{"formula": "lithium hexafluoroarsenate", "sg": "#148", "case": "at 300 K", "xc": "DFT-r2SCAN", "κ_L [W/(m·K)]": 1.9, "isotopically pure lattice thermal conductivity [W/(m·K)]": 1.9, "lattice thermal conductivity at a crystallite size of 100 nm [W/(m·K)]": 1.7, "phonon thermal diffusivity [mm²/s]": 0.70, "C_V [MJ/(m³ K)]": 2.77, "C_v-weighted anharmonic phonon linewidth as % of frequency": 7.0}
{"formula": "Cd2TeSe", "sg": "#160", "case": "at 300 K", "xc": "r²SCAN+rVV10", "κ_L along a [W/(m·K)]": 3.4, "lattice thermal conductivity along the b axis [W/(m·K)]": 3.4, "κ_ph ∥ c [W/(m·K)]": 3.3}
{"formula": "Hf(P2S6)2", "sg": "I41/a", "case": "at 300 K", "xc": "DFT-r2SCAN", "κ_L along a [W/(m·K)]": 0.51, "lattice thermal conductivity along the b axis [W/(m·K)]": 0.51, "κ_ph ∥ c [W/(m·K)]": 0.87}
{"formula": "Cu2ScGaO4", "sg": "P-3m1", "case": "at 300 K", "xc": "DFT-r2SCAN", "κ_L [W/(m·K)]": 17, "isotopically pure lattice thermal conductivity [W/(m·K)]": 17, "lattice thermal conductivity at a crystallite size of 100 nm [W/(m·K)]": 9.9, "phonon thermal diffusivity [mm²/s]": 6.2, "C_V [MJ/(m³ K)]": 2.74, "C_v-weighted anharmonic phonon linewidth as % of frequency": 2.1}
{"formula": "Y2ZnO4", "sg": "#12", "case": "at 300 K", "xc": "DFT-r2SCAN", "κ_L along a [W/(m·K)]": 2.3, "lattice thermal conductivity along the b axis [W/(m·K)]": 1.8, "κ_ph ∥ c [W/(m·K)]": 2.5}
{"formula": "YSc2AlS6", "sg": "#146", "case": "at 600 K", "xc": "DFT-r2SCAN", "κ_L [W/(m·K)]": 1.9, "isotopically pure lattice thermal conductivity [W/(m·K)]": 1.9, "lattice thermal conductivity at a crystallite size of 100 nm [W/(m·K)]": 1.5, "phonon thermal diffusivity [mm²/s]": 0.98, "C_V [MJ/(m³ K)]": 1.90, "C_v-weighted anharmonic phonon linewidth as % of frequency": 5.2}
{"formula": "La2Pt2O7", "sg": "#227", "case": "at 300 K", "xc": "DFT-r2SCAN", "κ_L [W/(m·K)]": 12, "isotopically pure lattice thermal conductivity [W/(m·K)]": 12, "lattice thermal conductivity at a crystallite size of 100 nm [W/(m·K)]": 5.7, "phonon thermal diffusivity [mm²/s]": 5.0, "C_V [MJ/(m³ K)]": 2.44, "C_v-weighted anharmonic phonon linewidth as % of frequency": 1.6}
{"formula": "BaMg2V2O8", "sg": "#142", "case": "at 300 K", "xc": "DFT-r2SCAN", "κ_L [W/(m·K)]": 3.0, "isotopically pure lattice thermal conductivity [W/(m·K)]": 3.1, "lattice thermal conductivity at a crystallite size of 100 nm [W/(m·K)]": 2.4, "phonon thermal diffusivity [mm²/s]": 1.2, "C_V [MJ/(m³ K)]": 2.44, "C_v-weighted anharmonic phonon linewidth as % of frequency": 1.8}
{"formula": "Cu2CrS4", "sg": "#111", "case": "at 600 K", "xc": "r²SCAN+rVV10", "κ_L along a [W/(m·K)]": 5.5, "lattice thermal conductivity along the b axis [W/(m·K)]": 5.5, "κ_ph ∥ c [W/(m·K)]": 0.93}
{"formula": "tetragonal scheelite bismuth vanadate", "case": "at 300 K", "xc": "DFT-r2SCAN", "κ_L [W/(m·K)]": 1.7, "isotopically pure lattice thermal conductivity [W/(m·K)]": 1.7, "lattice thermal conductivity at a crystallite size of 100 nm [W/(m·K)]": 1.6, "phonon thermal diffusivity [mm²/s]": 0.66, "C_V [MJ/(m³ K)]": 2.52, "C_v-weighted anharmonic phonon linewidth as % of frequency": 6.4, "experiment": "BiVO4 (C2/c): thermal conductivity 1.74 W/(m K) (polycrystal, 96% dense, 295 K, laser flash diffusivity with DSC heat capacity)"}
{"formula": "Ca2MnWO6", "sg": "#146", "case": "at 300 K", "xc": "r²SCAN+U", "κ_L [W/(m·K)]": 3.8, "isotopically pure lattice thermal conductivity [W/(m·K)]": 3.8, "lattice thermal conductivity at a crystallite size of 100 nm [W/(m·K)]": 2.8, "phonon thermal diffusivity [mm²/s]": 1.4, "C_V [MJ/(m³ K)]": 2.65, "C_v-weighted anharmonic phonon linewidth as % of frequency": 3.3}
{"formula": "MgInGaSe4", "sg": "I-4", "case": "at 300 K", "xc": "r²SCAN+rVV10", "κ_L [W/(m·K)]": 5.1, "isotopically pure lattice thermal conductivity [W/(m·K)]": 5.2, "lattice thermal conductivity at a crystallite size of 100 nm [W/(m·K)]": 2.7, "phonon thermal diffusivity [mm²/s]": 3.5, "C_V [MJ/(m³ K)]": 1.45, "C_v-weighted anharmonic phonon linewidth as % of frequency": 0.97}
{"formula": "LaV3O9", "sg": "P21/m", "case": "at 600 K", "xc": "DFT-r2SCAN", "κ_L [W/(m·K)]": 1.4, "isotopically pure lattice thermal conductivity [W/(m·K)]": 1.4, "lattice thermal conductivity at a crystallite size of 100 nm [W/(m·K)]": 1.3, "phonon thermal diffusivity [mm²/s]": 0.50, "C_V [MJ/(m³ K)]": 2.81, "C_v-weighted anharmonic phonon linewidth as % of frequency": 6.5}
{"formula": "praseodymium aluminate", "sg": "#167", "case": "at 600 K", "xc": "DFT-r2SCAN", "κ_L [W/(m·K)]": 4.7, "isotopically pure lattice thermal conductivity [W/(m·K)]": 4.7, "lattice thermal conductivity at a crystallite size of 100 nm [W/(m·K)]": 4.2, "phonon thermal diffusivity [mm²/s]": 1.3, "C_V [MJ/(m³ K)]": 3.54, "C_v-weighted anharmonic phonon linewidth as % of frequency": 4.9}
{"formula": "potassium hexafluorohafnate", "sg": "#15", "case": "at 300 K", "xc": "DFT-r2SCAN", "κ_L [W/(m·K)]": 1.2, "isotopically pure lattice thermal conductivity [W/(m·K)]": 1.2, "lattice thermal conductivity at a crystallite size of 100 nm [W/(m·K)]": 1.1, "phonon thermal diffusivity [mm²/s]": 0.46, "C_V [MJ/(m³ K)]": 2.53, "C_v-weighted anharmonic phonon linewidth as % of frequency": 5.8}
{"formula": "SrHgO2", "sg": "#166", "case": "at 300 K", "xc": "DFT-r2SCAN", "κ_L along a [W/(m·K)]": 10, "lattice thermal conductivity along the b axis [W/(m·K)]": 10, "κ_ph ∥ c [W/(m·K)]": 18}
{"formula": "Ba5Nd8Mn4O21", "sg": "#87", "case": "at 300 K", "xc": "r²SCAN+U", "κ_L along a [W/(m·K)]": 0.92, "lattice thermal conductivity along the b axis [W/(m·K)]": 0.92, "κ_ph ∥ c [W/(m·K)]": 1.5}
{"formula": "Ag2CoCr2S6", "sg": "C2/m", "case": "at 600 K", "xc": "DFT-r2SCAN", "remark": "metallic, and in good metals electrons carry most of the heat; the lattice part leaves out scattering by electrons, so may be too high", "κ_L along a [W/(m·K)]": 2.9, "lattice thermal conductivity along the b axis [W/(m·K)]": 3.0, "κ_ph ∥ c [W/(m·K)]": 3.0}
{"formula": "LaPdSbO6", "sg": "#149", "case": "at 300 K", "xc": "DFT-r2SCAN", "κ_L along a [W/(m·K)]": 9.9, "lattice thermal conductivity along the b axis [W/(m·K)]": 9.9, "κ_ph ∥ c [W/(m·K)]": 7.2}
{"formula": "CuCrHfS4", "sg": "#8", "case": "at 600 K", "xc": "DFT-r2SCAN", "κ_L along a [W/(m·K)]": 1.3, "lattice thermal conductivity along the b axis [W/(m·K)]": 2.7, "κ_ph ∥ c [W/(m·K)]": 2.0}
{"formula": "Cd2Sn2As3P", "sg": "#5", "case": "at 300 K", "xc": "r²SCAN+rVV10", "κ_L [W/(m·K)]": 8.2, "isotopically pure lattice thermal conductivity [W/(m·K)]": 8.4, "lattice thermal conductivity at a crystallite size of 100 nm [W/(m·K)]": 3.2, "phonon thermal diffusivity [mm²/s]": 5.8, "C_V [MJ/(m³ K)]": 1.43, "C_v-weighted anharmonic phonon linewidth as % of frequency": 1.3}
{"formula": "Nd3AgSiSe7", "sg": "#173", "case": "at 300 K", "xc": "r²SCAN+rVV10", "κ_L [W/(m·K)]": 1.7, "isotopically pure lattice thermal conductivity [W/(m·K)]": 1.7, "lattice thermal conductivity at a crystallite size of 100 nm [W/(m·K)]": 1.3, "phonon thermal diffusivity [mm²/s]": 1.0, "C_V [MJ/(m³ K)]": 1.59, "C_v-weighted anharmonic phonon linewidth as % of frequency": 1.4}
{"formula": "Cr2VMoO6", "sg": "#146", "case": "at 600 K", "xc": "r²SCAN+U", "κ_L along a [W/(m·K)]": 7.6, "lattice thermal conductivity along the b axis [W/(m·K)]": 7.6, "κ_ph ∥ c [W/(m·K)]": 7.8}
{"formula": "Cu2Cr3TiS8", "sg": "#166", "case": "at 300 K", "xc": "DFT-r2SCAN", "remark": "metallic, and in good metals electrons carry most of the heat; the lattice part leaves out scattering by electrons, so may be too high", "κ_L along a [W/(m·K)]": 9.9, "lattice thermal conductivity along the b axis [W/(m·K)]": 9.9, "κ_ph ∥ c [W/(m·K)]": 8.4}